Computed values

We ran r²SCAN on Pt2Rh4Y2B in I4/mmm and found that its plasma frequency is 4.63 eV, its rms Fermi velocity is 3.86 ×10⁵ m/s, its resistivity times mean free path is 9.61 ×10⁻¹⁶ Ω m², its lowest plasma frequency is 4.52 eV, its highest plasma frequency is 4.68 eV and its resistivity times mean free path along best axis is 9.34 ×10⁻¹⁶ Ω m².

We ran r²SCAN+rVV10 on PuTlRb2Cl6 in P21/c and found that its magnetisation is 0.18 T.

We ran r²SCAN+rVV10 with HSE06 band edges on F on the S site in ordered CdTe0.25Se0.5S0.25 in I-42m (growth conditions giving the lowest defect formation energy) (remark: further charges may be stable) and found that its formation energy with Fermi level at valence band top (charge +1) is -0.15 eV and its formation energy with Fermi level at valence band top (charge -1) is 2.65 eV.

When AlInSrS4 in Cmcm is calculated with r²SCAN+rVV10 shifted to the HSE06 gap, the calculated onset above band gap is 0.56 eV, the onset of direct absorption at 10 per μm is 4.23 eV, the direct absorption at 589 nm is 0.00 per μm and the efficiency of an ideal solar cell 0.5 μm thick by direct absorption is 3.3 %.

We ran r²SCAN+U on szomolnokite (FeSO4·H2O) in C2/c (remark: without LO-TO splitting) and found that its highest zone-center phonon is 3429 cm-1. Measurements on it find a highest zone-centre phonon of 3391 cm⁻¹ (powder, 295 K, FTIR transmission in KBr).

When Au2Mg2Ca3P4 in P-3m1 is calculated with r²SCAN, the states at Fermi level with spin-orbit coupling is 0.014 per eV per atom.

We ran HSE on an interstitial H atom in ThSrRb2S4 in P2/m and found that its transition level above valence band (+1/-1) is 2.20 eV and its transition level below conduction band (+1/-1) is 1.00 eV.

We ran HSE on NaLiAl3SbTe4 in Pm and found that its calculated least direct gap is 1.95 eV and its calculated band gap with spin-orbit coupling is 1.84 eV.

When Sc4AuC2Bi in P-6m2 is calculated with r²SCAN, the interband ε2 (0.5 eV) is 42, the interband ε2 (0.75 eV) is 33, the interband ε2 (1 eV) is 18, the interband ε2 (1.25 eV) is 15, the interband ε2 (1.5 eV) is 8.4 and the interband ε2 (2 eV) is 14.

When MnNi2ZnN in P4/mmm is calculated with r²SCAN, the reflectance (450 nm) is 40 %, the reflectance (550 nm) is 42 %, the reflectance (633 nm) is 45 % and the reflectance (650 nm) is 46 %.

We ran r²SCAN on PdPtTe3 in R-3m and found that its density is 9.27 g/cm³, its energy above competing phases is 15 meV/atom, its cohesive energy is 3.71 eV/atom and its states at Fermi level is 0.34 per eV per atom.

When ordered Zn0.25Hg0.75Te in R3m is calculated with SevenNet-0 (machine-learned potential), the lowest optical phonon at the zone centre (negative if imaginary) is 17.46 cm⁻¹.

When the N vacancy in Sr3BN3 in P4/mmm (crystallographic site 1c, frac. coords. [0.5, 0.5, 0]) is calculated with r²SCAN with HSE06 band edges (remark: further charges may be stable), the emission width at 300 K (hole capture at charge +1) is 0.37 eV.

When Mg2VO7P in Cm is calculated with r²SCAN, the electron mass (along b) is 8.5 m_e, the electron mass (at 24° from the normal to the ab plane) is 11 m_e and the electron mass (at 8° from [10−1]) is 14 m_e.

We ran r²SCAN on GaMg2Si in P21/m and found that its states at the Fermi level per eV per atom of its element (Ga 4s) is 0.045, its states at the Fermi level per eV per atom of its element (Ga 4p) is 0.29 and its states at the Fermi level per eV per atom of its element (Si 3p) is 0.26.

We ran r²SCAN on ordered Sr0.8Ca0.2H2 in R-3m and found that its calculated least direct gap is 3.09 eV.

We ran r²SCAN on TiSc2O5 in Cmc21 and found that its mean Bader charge (Sc) is 2.10 e, its mean Bader charge (Ti) is 2.34 e and its mean Bader charge (O) is -1.31 e.

We ran r²SCAN on Y3Lu5O12 in I212121 and found that its elastic constant (C44) is 80.2 GPa, its elastic constant (C55) is 80.8 GPa and its elastic constant (C66) is 79.6 GPa.

We ran r²SCAN on AlPd3Sr3 in C2/m and found that its electrons per atom (filled shells, Pd 4d) is 9.6, its band centre from the Fermi level (filled shells, Pd 4d) is -2.93 eV, its electrons per atom (filled shells, Al 3p) is 2.3 and its band centre from the Fermi level (filled shells, Al 3p) is -2.65 eV.

We ran r²SCAN on LaMoN3 in R3c (at 300 K) and found that its lattice thermal conductivity is 5.2 W/(m K), its isotopically pure lattice thermal conductivity is 5.3 W/(m K), its lattice thermal conductivity in 100 nm grains is 4.0 W/(m K), its lattice thermal diffusivity is 2.2 mm²/s, its isochoric heat capacity is 2.42 MJ/(m³ K) and its heat capacity weighted anharmonic linewidth percent of frequency is 2.5.

When ordered PbS0.25Se0.25Te0.5 in Imm2 is calculated with GGA-PBEsol, the energy relative to the P4/mmm order is -15.23 meV/atom.

We ran r²SCAN+rVV10 with HSE06 band edges on Fm-3m HoN(100) on top of F-43m GaAs(110) (remark: 4f levels left out) and found that its valence offset (film less substrate) is 0.0928 eV and its conduction offset (film less substrate) is -0.384 eV.

We ran r²SCAN+rVV10 on P63/mmc Ti2AlN(0001) on P63/mmc Ru(10-11), coincidence cell 3 and found that its work of separation is 6.45 J/m², its shortest distance across is 2.40 Å and its contact potential is -0.172 eV.

When AcURu2 in R-3m is calculated with r²SCAN, the electrons per atom (filled shells, U 5f) is 2.9, the band centre from the Fermi level (filled shells, U 5f) is -1.63 eV, the electrons per atom (filled shells, Ru 4d) is 7.1 and the band centre from the Fermi level (filled shells, Ru 4d) is -2.71 eV.